orthorhombic Ca₂Pt₄Al₃ (Cmce, #64) by r2SCAN meta-GGA -> density of states at the Fermi level with spin-orbit coupling 0.36 per eV per atom, atomisation energy per atom including spin-orbit effects 5.03 eV atom⁻¹
orthorhombic TlSbO₄ (Cmmm, #65) by r2SCAN meta-GGA -> cell volume per atom 13.2 Å3/atom
rhombohedral Co₂Ni₄Cu (R3̄m, #166) by DFT (PBEsol) -> shear modulus of elasticity 107 GPa, elastic modulus 277 GPa
Ag₃CuAl₂, slab model of the (110) surface, ca. 9 Å thick, in the ordered crystal's own setting, outermost Ag sites occupied by Au by DFT (PBEsol) -> workfunction 4.56 eV
rhombohedral InGa₂NpI₆ (R3, #146) by r²SCAN+U -> per-atom electron population of the occupied Np(6d) states 1.8, per-atom electron population of the occupied Np(5f) states 4.2, occupied Np 5f band centre relative to the VBM -1.14 eV, per-atom electron population of the occupied I(5p) states 5.2, occupied I 5p band centre relative to the VBM -2.32 eV
amorphous Sc1O0.91N0.39 on Ge by r²SCAN with hybrid band edges (remark: a learned potential made the glass; this method failed its lab check) -> electron tunneling barrier 1.969 eV, hole tunneling barrier 1.381 eV
La4Sn3GeO14 (R-3m), (10-11) surface by r2SCAN meta-GGA (remark: may be polar) -> surface energy 1.27 J/m^2
amorphous Hf51Al49 oxide by r²SCAN+rVV10 (remark: a learned potential made the glass) -> average Z*(Al) 2.96 e, average Z*(Hf) 4.82 e, average Z*(O) -2.22 e
hexagonal cesium magnesium bromide (CsMgBr₃) (P6₃/mmc, #194), (112̄0)-oriented surface, top layer Br, then CsMgBr by r²SCAN+rVV10 -> energy of occupied surface states above the valence band maximum 0.28 eV, scalar surface stress ½ Tr f (positive if tensile) -0.1 N/m
β-zirconium nitride bromide, hydrogen in an interstitial position by r²SCAN+rVV10 with HSE06 band edges -> (−/+) transition level above the valence band 1.77 eV, (−/+) transition level below the conduction band 0.60 eV
rhombohedral RbTeF₆ (R3̄m, #166) by r2SCAN meta-GGA -> Vzz at the F nucleus 15.1 ×10²¹ V/m², ηQ(F) 0.09
AgZnSn (I4/mmm), 119Sn Mössbauer spectrum by r2SCAN meta-GGA -> δ(Sn) relative to CaSnO₃ or SnO₂ 2.64 mm/s, Sn quadrupole splitting -0.36 mm/s, Vzz at the Sn nucleus 4.37 ×10²¹ V/m², ηQ(Sn) 0.00
HgU2I6 (P-31m) by r²SCAN+rVV10 shifted to the HSE06 gap -> calculated onset–gap separation (E_onset − E_gap) 0.09 eV, direct absorption onset at α = 10 μm⁻¹ 2.53 eV, direct absorption coefficient at 589 nm 0.00 per μm, ideal solar cell efficiency η (thickness L = 0.5 μm, direct absorption) 11.4 %
hexagonal TiTaGaC (P6̄m2, #187) by r2SCAN meta-GGA -> Fermi-level density of states 0.29 per eV per atom
orthorhombic BaCaZn₂ (Pmc2₁, #26) by r2SCAN meta-GGA -> cell volume per atom 32.2 Å3/atom
gallium arsenide (GaAs), nitrogen-vacancy pair (N_As–V_As) by r2SCAN meta-GGA (remark: N_As–v_As can rearrange into a lower defect) -> metastable (2+/3+) triple donor level above the valence band 0.01 eV, metastable (0/+) donor level above the valence band 0.56 eV, metastable (−/0) acceptor level above the valence band 0.50 eV
rhombohedral Zn₂Ga₃ScO₈ (R3̄m, #166) by DFT (PBEsol) -> lowest Γ-point phonon frequency excluding acoustic modes (imaginary reported as negative) 115.0 1/cm, direction-averaged optical dielectric constant 4.370, direction-averaged n(0) 2.090, optical birefringence (extraordinary minus ordinary) 0.039
trigonal Hf₄TlC₂Bi₃ (P3̄m1, #164) by r2SCAN meta-GGA -> ρ_calc 11.38 g cm⁻³, cohesive energy Ec 5.53 eV atom⁻¹, density of states at the Fermi level 0.31 per eV per atom
Cu2HgSiSe2S2 (Fmm2), at 300 K by r2SCAN meta-GGA -> phonon thermal conductivity (κph) 1.2 W/mK, monoisotopic lattice thermal conductivity 1.2 W/mK, κ_lat (grain size 100 nm) 0.86 W/mK, lattice component of thermal diffusivity 0.66 mm²/s, isochoric heat capacity Cv 1.82 MJ/(m³ K), heat-capacity-weighted mean anharmonic linewidth relative to frequency (%) 3.9
perovskite YTiO₃ (Pnma, #62) by RPBE -> cell volume per atom 12.0 Å3/atom; vs measured: volume 11.47 Å³/atom (127 K, diffraction)
monoclinic LiBaBS₃ (P2₁/c, #14), n-type conduction by r²SCAN+SOC -> maximum S²σ/τ at room temperature 3.7 ×10¹⁰ W/(m K² s), maximum S²σ/τ at 600 K 9.5 ×10¹⁰ W/(m K² s), maximum S²σ/τ at 900 K 16 ×10¹⁰ W/(m K² s)
cubic ScNiCoIn (F4̄3m, #216), in the ScIrCoIn lattice by HSE06 hybrid DFT -> lowest Γ-point phonon frequency excluding acoustic modes (imaginary reported as negative) 151.1 1/cm
Ca2HfRuO6 (P21/c) by r2SCAN meta-GGA (remark: has imaginary modes) -> softest phonon mode frequency (negative if unstable) -401 1/cm
trigonal Tl₂IrF₆ (P3̄m1, #164) by r2SCAN meta-GGA -> max. atomic moment 0.52 μ_B, saturation magnetisation μ_0M_s 0.00 T, energetic preference for ferromagnetism over the lowest-lying alternative ordering -2 meV per magnetic atom